Simulation summary

Cu2SiSe3 (Cmc21)
functional: r²SCAN
avg. on-site spring constant k of Cu: 65 N/m
avg. on-site spring constant k of Si: 209 N/m
avg. on-site spring constant k of Se: 150 N/m

FeSi-type RuSi (P213)
functional: HSE
calculated largest spacing between adjacent energy levels near the Fermi level: 0.768 eV
calculated ε(lowest unoccupied) − ε(highest occupied): 0.768 eV
observed: band gap 0.31 eV (activated resistivity)

LaCuO3 (R-3c)
functional: r²SCAN
mass density: 7.24 g/cm³
cohesive energy per atom: 5.54 eV/atom

Ag2MgSnSe4 (I-4)
functional: r²SCAN + SOC
valence-band ΔSO: 0.20 eV
spin splitting of the valence band: 11 meV
spin-splitting parameter α of the valence band: 0.24 eV Å
energy separation of the spin-split conduction bands: 0.00 meV

Ca4Ta2O9 (P-3c1), interchange of one Ca atom and one Ta atom, charge: 0
functional: r²SCAN
close anti-site pair energy: 1.86 eV

BaCuF5 (Immm)
functional: r²SCAN
heat capacity per unit mass at constant volume and 298 K: 0.503 J g⁻¹ K⁻¹

YbOs2P2 (I4/mmm)
functional: r²SCAN
total DOS at the Fermi energy calculated with SOC: 0.72 per eV per atom

YCuSnSe2S (Cmcm)
functional: r²SCAN
Se 4p electron count per atom (filled states): 4.7
mean energy of the filled selenium 4p states measured from the valence band edge: -2.75 eV
S 3p electron count per atom (filled states): 4.8
mean energy of the filled sulfur 3p states measured from the valence band edge: -3.41 eV

Ag2ZrF6 (P4_2/mnm)
functional: r²SCAN
mass density: 4.64 g/cm³

In2B2NAs3 (Amm2), under 3 GPa
functional: r²SCAN
calculated band gap: 0.00 eV

Cs2MgMnH6 (P-3m1)
functional: r²SCAN
average atomic basin volume of cesium from Bader analysis: 39.3 Å³
average atomic basin volume of magnesium from Bader analysis: 6.1 Å³
average atomic basin volume of manganese from Bader analysis: 12.3 Å³
average atomic basin volume of hydrogen from Bader analysis: 12.3 Å³

MgIn2O4 (Imma)
functional: PET-OMAD-S+D3(BJ) (machine-learned potential)
V/N: 12.4 A^3/atom

La8RuRh2Pd (P2/m)
functional: r²SCAN
first-neighbor distance r(La–Ru): 2.80 angstrom
first-neighbor distance r(La–Rh): 2.83 angstrom
first-neighbor distance r(La–Pd): 2.94 angstrom

KSbO3-type Bi3Mn3O11, (100) facet
functional: r²SCAN
remark: perhaps lowered by a distortion
surface energy σ: 0.97 J m⁻²

HfSe3 (P2_1/m), ultrathin sheet, layer count 3
functional: r²SCAN+D3(BJ)
cleavage energy: 0.39 J m⁻²

Zr2S (Pnma)
functional: r²SCAN
Zr 4d PDOS at EF (states/eV/Zr atom): 0.76
S 3p PDOS at EF (states/eV/S atom): 0.057

zinc-blende BeS, (110)-plane biaxial strain: -1%
functional: sX-LDA
calculated direct gap Eg,dir: 6.385 eV
energy relative to the unstrained structure: 2.268 meV atom⁻¹
average in-plane stress (tensile positive): -2.499 GPa

MnFe(PO4)2 (Pmn2_1)
functional: r²SCAN+U
separation of the two highest valence bands in the VBM spin channel: 0.48 eV

NaBa3Eu3Si6O20 (Ama2)
functional: r²SCAN shifted to the HSE06 gap
photon energy hν at the 1 per micron onset of direct absorption: 3.50 eV
calculated offset of the absorption onset above the band gap: 0.00 eV
photon energy hν at the 10 per micron onset of direct absorption: 9.14 eV
coefficient of direct absorption for 589 nm light: 0.00 per μm
ideal solar conversion efficiency of a 0.5 micron thick PV cell without phonon-assisted absorption: 0.9 %

Au3AsSe4 (P-43m)
functional: LDA+SOC
density of states N(E) averaged over approximately EF ± 0.2 eV: 0.542 states/eV per atom

MnOsIrSn (F-43m)
functional: r²SCAN
magnetization M: 0.00 Bohr magnetons per atom

tetragonal WSi2(001) on tetragonal Hf3Si2(100)
functional: r²SCAN+rVV10
ideal work of separation (W_sep): 3.85 J m⁻²
shortest interfacial contact distance: 2.37 angstrom
work function of WSi2 minus that of Hf3Si2: 1.23 eV

V2FeNi9 (P4/mmm)
functional: r²SCAN
average partial charge on vanadium by Bader partitioning: 1.15 e
average partial charge on iron by Bader partitioning: 0.55 e
average partial charge on nickel by Bader partitioning: -0.32 e

antifluorite K2PtCl6, electron transport
functional: r²SCAN + SOC
Seebeck coefficient at 600 K and a carrier concentration of 1e+18 cm⁻³: -626 μV/K
Seebeck coefficient at 600 K and a carrier concentration of 1e+19 cm⁻³: -428 μV/K
Seebeck coefficient at 600 K and a carrier concentration of 1e+20 cm⁻³: -236 μV/K
Seebeck coefficient at 600 K and a carrier concentration of 1e+21 cm⁻³: -80 μV/K